Calculated properties

1. CeVO4Cl in C2/m: r²SCAN effective hole mass along the crystallographic c axis 0.67 m_e
2. VPd₅Zn in P4/mmm, No. 123: r²SCAN logarithmic volume derivative of the magnetic moment 2.61, incompressibility K 150 GPa
3. Zr2Ni2Zn3 in C2/m: r²SCAN CIE L* 79, colour parameter a* 1, CIELAB b* (+ yellow, − blue) 6, chroma in the CIE L*a*b* colour space 6
4. La₂O₂(O₂) in C2/m, No. 12, chlorine substituting for oxygen (ClO), 4i site, fractional coordinates 0.43, 0, 0.57, in equilibrium with the competing phases the host would decompose into: r2SCAN with HSE06 band edges formation energy E_f of the defect with charge +1 for a Fermi level at the top of the valence band 0.41 eV, formation energy E_f of the defect with charge 0 for a Fermi level at the top of the valence band 2.14 eV, formation energy E_f of the defect with charge -1 for a Fermi level at the top of the valence band 3.90 eV
5. Rb4YNp3O12 in I4/mmm: r2SCAN+U E above hull 15 meV per atom, density 6.94 g cm⁻³
6. Ca₄RuO₆ in R-3c, No. 167: HSE theoretical minimum direct energy gap 1.94 eV
7. LaCu₃Ga₄O₁₂ in Im-3, No. 204: r2SCAN+U volume per atom 9.9 Å^3/atom
8. MnRhIrGa in F-43m, No. 216: r²SCAN bulk modulus B 218 GPa
9. SrSnS₂F in P4/nmm, No. 129: r²SCAN principal EFG component V_zz at the Sr site 1.51 ×10²¹ V/m², electric field gradient asymmetry η at the strontium nucleus 0.00, Sr NQCC (absolute value) 11.1 MHz, highest pure quadrupole resonance frequency of strontium 1.85 MHz, principal EFG component V_zz at the Sn site -19.3 ×10²¹ V/m², electric field gradient asymmetry η at the tin nucleus 0.00
10. AgMg₂InS₄ in I-42m, No. 121, n-type carriers: r2SCAN + spin-orbit coupling (PF/τ)_max (300 K) 2.0 ×10¹⁰ W/(m K² s), (PF/τ)_max (600 K) 5.4 ×10¹⁰ W/(m K² s), (PF/τ)_max (900 K) 9.6 ×10¹⁰ W/(m K² s)
11. CsTlTcF₆ in P4₂nm, No. 102: r²SCAN absolute local spin moment on Tc including SOC 1.73 μ_B, net μ_spin (SOC) 2.99 μB per formula unit
12. CaIn6 in P4/nbm: r²SCAN average Bader volume of Ca 17.0 Å^3, average Bader volume of In 29.1 Å^3
13. Rh2O3(II)-type Ga₂O₃, erbium substituting for gallium (ErGa): r2SCAN with HSE06 band edges (remark: further charges may be stable) unpaired electron count excluding 4f shells at charge +2 0.00, unpaired electron count excluding 4f shells at charge +1 1, unpaired electron count excluding 4f shells at charge 0 0.00
14. Hf₃ZrO₈ in I-42m, No. 121: r²SCAN pressure coefficient of the highest-frequency mode 1.9 cm-1/GPa, mode Grüneisen parameter of the highest-frequency phonon 0.51, B 191 GPa
15. Te₄O₉ in R-3, No. 148: r2SCAN+rVV10 electron effective mass m_n* (density of states) 1.2 m_e, conduction band effective density of states N_c at room temperature 3.2e+19 per cm³, energy separation between the two lowest conduction bands 0.62 eV, effective mass of holes 2.5 m_e, hole DOS mass m_dh 6.3 m_e, N_v at room temperature 4e+20 per cm³
16. Eu₃PbN in Pm-3m, No. 221: r2SCAN+rVV10 unscreened Drude plasma energy 1.95 eV, lowest plasmon energy ħω_pl 11.35 eV, α_s (opaque sample) 61 %, luminous transmittance of a 10 nm thick film 35 %, absorptive part ε_2 of the interband dielectric function averaged from 800 to 2500 nm 9.1
17. Na2Co(HPO3)2 in P212121: r2SCAN+U E above hull 12 meV per atom, density 2.97 g cm⁻³
18. Zr₆CuAl₂ in P-62m, No. 189: r²SCAN average Bader volume of Zr 19.1 Å^3, average Bader volume of Cu 21.7 Å^3, average Bader volume of Al 24.5 Å^3
19. Ba₄PbBr₁₀ in Immm, No. 71: r2SCAN+rVV10 E above hull 32 meV per atom, atomisation energy per atom 4.01 eV/atom, density 4.72 g cm⁻³, formation energy per atom including spin-orbit coupling -2.201 eV/atom
20. Sc₆MnIn₂ in P-62m, No. 189: r²SCAN 11 component of the elastic stiffness tensor in Voigt notation 118 GPa, 12 component of the elastic stiffness tensor in Voigt notation 37.3 GPa, 13 component of the elastic stiffness tensor in Voigt notation 49.4 GPa, 33 component of the elastic stiffness tensor in Voigt notation 89.3 GPa, 44 component of the elastic stiffness tensor in Voigt notation 45.3 GPa
21. baddeleyite-type HfO₂, defect pair of lanthanum substituting for hafnium and calcium substituting for hafnium (LaHf–CaHf): PBE0 (remark: the host may rearrange around Ca_Hf–La_Hf(0); the host may rearrange around Ca_Hf(0)) E_b (Ca_Hf⁰ + La_Hf⁰ → (Ca_Hf-La_Hf)⁰, energy cost of separating the pair) 0.90 eV
22. tetragonal PbTiO₃ in P4mm, No. 99: HSE theoretical minimum direct energy gap 3.98 eV, theoretical band gap including spin-orbit coupling 3.05 eV
23. Mg₂Ga₂O₃ in P-3m1, No. 164: r²SCAN density 4.78 g cm⁻³, decomposition energy ΔE_d (compound minus competing phases) 75 meV per atom, atomisation energy per atom 4.66 eV/atom, density of states at the Fermi energy 0.07 per eV per atom
24. Nb₄Si in C2/m, No. 12: r²SCAN density 7.75 g cm⁻³, decomposition energy ΔE_d (compound minus competing phases) 56 meV per atom, atomisation energy per atom 6.42 eV/atom, density of states at the Fermi energy 0.77 per eV per atom [measured: Nb4Si (phase not stated): density = 8.01 g/cm³ (pycnometric)]
25. MgS2O6F2 in P-3, electrons: HSE06 + spin-orbit coupling Seebeck coefficient α for a doping density of 1e+18/cm³ at 900 K -567 μV K⁻¹, Seebeck coefficient α for a doping density of 1e+19/cm³ at 900 K -370 μV K⁻¹, Seebeck coefficient α for a doping density of 1e+20/cm³ at 900 K -183 μV K⁻¹
26. KMnCrCl6 in P-31c: r2SCAN+U+rVV10 volume per atom 26.2 Å^3/atom
27. beta-As2Te3 in R-3m, +2.4% uniaxial strain along [0001]: HSE06+D3 volume per atom 27.9 Å^3/atom [measured: unstrained As2Te3 (C2/m): volume = 28.35 Å³/atom (300 K, diffraction)]
28. LaGdS₂ in R-3m, No. 166: r²SCAN lanthanum 5d density of states at the Fermi energy per eV per lanthanum atom 0.84, lanthanum 4f density of states at the Fermi energy per eV per lanthanum atom 0.20, gadolinium 5d density of states at the Fermi energy per eV per gadolinium atom 0.64, gadolinium 4f density of states at the Fermi energy per eV per gadolinium atom 0.17, sulfur 3p density of states at the Fermi energy per eV per sulfur atom 0.064
29. AuNiS2 in C2/c: PBEsol+DMFT maximum PM-phase persistent d-shell moment 0.280 μ_B, max. instantaneous d moment 1.129 μ_B, QP mass enhancement 1.447
30. Si→Sb substitution at the NiSi(010)/Si(001) junction interface, 1.69×10¹⁴/cm²: HSE (remark: an idealized interface; the same calculation in r2SCAN failed its lab check) Φ_Bn 0.43 eV, p-type SBH 0.72 eV
31. interface between largely disordered NbNi and alumina, with 2 interfacial O atoms per nm²: r2SCAN with HSE06 band edges (remark: a learned potential made the glass; doubtful) p-type Schottky barrier height 4.434 eV
32. schafarzikite-type MnSb₂O₄: r2SCAN+U shear modulus G 17.3 GPa, modulus of elasticity 46.2 GPa, Poisson ratio (ν) 0.34, density 5.22 g cm⁻³, incompressibility K 46.9 GPa, elastic anisotropy (universal index) 4.9 [measured: density = 5.31 g/cm³ (Pb3O4 type, X-ray density)]